Simulation summary

Crystal  Symmetry  System  Method  V/N [Å³/atom]  experiment
AlMnSm3S7  P6_3  -  r²SCAN  21.6  -
LiCaLaH<sub>6</sub>  P3  -  r²SCAN  11.2  -
Ca<sub>2</sub>NiAl<sub>4</sub>Ge<sub>2</sub>  I4/mmm  -  r²SCAN  18.9  -
Ir2FeSi  Cmcm  -  r²SCAN  13.5  -
SrSb<sub>2</sub>F<sub>12</sub>  P-1  -  r2SCAN+rVV10  13.1  -
CaPr2ErZn2  P4/mmm  -  r²SCAN  28.8  -
KGa<sub>3</sub>Al<sub>2</sub>SnP<sub>6</sub>  P3m1  -  HSE  22.4  -
Ba5SrGa4  C2/m  -  r²SCAN  43.2  -
Sr2Fe3O5  Cmmm  -  HSE  14.1  -
Co2PtNiAlSi  I212121  -1.5% biaxial strain in the (100) plane  SG4  13.1  -
Y3MgRhIr2In2  Amm2  -  r²SCAN  21.0  -
Hf2AuZn2  P4/mbm  -  r²SCAN  17.5  -
CaIn<sub>2</sub>Ga  P4/mmm  -  r²SCAN  23.8  -
ordered K<sub>1.5</sub>Na<sub>0.5</sub>NpTe<sub>3</sub>  C2/m  -  r2SCAN+rVV10  35.9  -
RuCuZnSn  F-43m  -  optB88-vdW  15.4  -
cubic Laves phase UAl<sub>2</sub>  -  -  TM  18.4  -
Ir<sub>2</sub>B  P6<sub>3</sub>/mmc  -  r²SCAN  11.8  -
ZnAl2SeTe3  P1  -  SG4  28.1  -
Sc<sub>3</sub>Zr<sub>2</sub>Co<sub>2</sub>  C2/m  -  r²SCAN  19.6  -
Zr2TiCu  P4/mmm  -  r²SCAN  18.7  -
BeC<sub>2</sub>  P4<sub>2</sub>/mnm  -  LDA  9.0  -
VRu<sub>2</sub>Zn  Cmcm  -  r²SCAN  13.2  -
Sr<sub>2</sub>Ta<sub>5</sub>O<sub>9</sub>  P4/mmm  -  r²SCAN  12.9  -
CaY2HfTe6  P-31m  -  r2SCAN+rVV10  33.3  -
LaMnGe  P4/nmm  -  LDA  19.7  -
Fe<sub>2</sub>Co<sub>4</sub>ZnSi  P4/mmm  1 + 1 superlattice  MACE-MPA-0 (machine-learned potential)  11.4  -
MgSc<sub>2</sub>SnO<sub>6</sub>  P-3m1  -  r2SCAN+D3(BJ)  12.2  -
Nb<sub>2</sub>VMo  P4/mmm  -  HSE  16.0  -
VSbP  P1  -  r2SCAN+rVV10  19.0  -
Sc<sub>2</sub>NCl<sub>2</sub>  P-3m1  -  rev-vdW-DF2  17.0  -
Al2GeS  I-42d  -  r2SCANh  21.8  -
FeN  I4/mmm  -  r²SCAN  8.9  FeN (F-43m): volume 9.99 Å³/atom (diffraction)